{"compound": "PrRh3B", "space_group": "Pm-3m", "method": "DFT-r2SCAN", "ε_2^inter(0.5 eV)": 17, "ε_2^inter(0.75 eV)": 15, "ε_2^inter(1 eV)": 10, "ε_2^inter(1.25 eV)": 14, "ε_2^inter(1.5 eV)": 18, "ε_2^inter(2 eV)": 26}
{"compound": "antifluorite Rb2O", "space_group": "Fm-3m", "method": "DFT-PBEsol", "volume [Å3/atom]": 25.1, "measured": "volume = 25.52 Å³/atom (diffraction)"}
{"compound": "amorphous SnInOx (Sn:In = 52:48)", "method": "r2SCAN+rVV10", "remark": "a learned potential made the glass", "harmonic lattice specific heat C_V at 100 K [J g⁻¹ K⁻¹]": 0.159, "harmonic lattice specific heat C_V at 150 K [J g⁻¹ K⁻¹]": 0.233, "harmonic lattice specific heat C_V at 200 K [J g⁻¹ K⁻¹]": 0.292, "harmonic lattice specific heat C_V at 250 K [J g⁻¹ K⁻¹]": 0.335, "harmonic lattice specific heat C_V at 300 K [J g⁻¹ K⁻¹]": 0.366, "harmonic lattice specific heat C_V at 400 K [J g⁻¹ K⁻¹]": 0.405}
{"compound": "C15H14InNOS", "space_group": "P-1, no. 2", "method": "r2SCAN+rVV10", "energy above the hull (EAH) [meV/atom]": 206, "cohesive energy (E_coh) [eV atom⁻¹]": 4.98, "density ρ [g/cm³]": 1.86}
{"compound": "SnNb(PO4)3", "space_group": "R3c, no. 161", "method": "DFT-r2SCAN", "electric field gradient V_zz at P [×10²¹ V/m²]": -1.99, "electric field gradient asymmetry η at the phosphorus nucleus": 0.35}
{"compound": "Sc6CuP2", "space_group": "P-62m, no. 189", "method": "DFT-r2SCAN", "electric field gradient V_zz at Cu [×10²¹ V/m²]": 2.77, "electric field gradient asymmetry η at the copper nucleus": 0.00, "magnitude of the Cu quadrupole coupling constant [MHz]": 14.7, "highest nuclear quadrupole resonance frequency of copper [MHz]": 7.36, "electric field gradient V_zz at P [×10²¹ V/m²]": 0.32, "electric field gradient asymmetry η at the phosphorus nucleus": 0.00}
{"compound": "copper aluminum disulfide (101) on top of yttrium oxyfluoride (0001)", "method": "r2SCAN+rVV10 with HSE06 band edges", "VBM of the film relative to the substrate [eV]": 2.60, "CBM of the film relative to the substrate [eV]": -0.919}
{"compound": "CaPt2InSn", "space_group": "P21/m", "method": "DFT-r2SCAN", "ε_2^inter(0.5 eV)": 73, "ε_2^inter(0.75 eV)": 53, "ε_2^inter(1 eV)": 39, "ε_2^inter(1.25 eV)": 30, "ε_2^inter(1.5 eV)": 24, "ε_2^inter(2 eV)": 14}
{"compound": "Mg4SnS6", "space_group": "Cc, no. 9", "method": "DFT-r2SCAN", "average electron effective mass [m_0]": 0.45}
{"compound": "tetragonal diiron boride", "space_group": "I4/mcm, no. 140", "system": "external pressure of 8 GPa", "method": "DFT-PBEsol", "average DOS within approximately ±0.2 eV of the Fermi level [states/eV per atom]": 0.877, "spin polarisation near the Fermi level [%]": -0.91, "largest local magnetic moment (spin contribution) [Bohr magnetons]": 1.546, "measured": "Fe2B (tetragonal CuAl2-type, I4/mcm) at ambient pressure: ordered moment = 1.9 μB (for Fe)"}
{"compound": "BaRhPdSn2", "space_group": "P4/nmm, no. 129", "method": "DFT-r2SCAN", "ρλ figure of merit along the worst transport axis [×10⁻¹⁶ Ω m²]": 39.9}
{"compound": "TiFePt2", "space_group": "I4/mmm", "method": "DFT-r2SCAN", "highest magnetic moment on any atom [Bohr magnetons]": 3.04, "saturation magnetic polarisation J_s [T]": 0.54, "absolute value of the spin polarization at E_F [%]": 19, "E(lowest non-FM order) − E(FM) [meV per magnetic atom]": 105}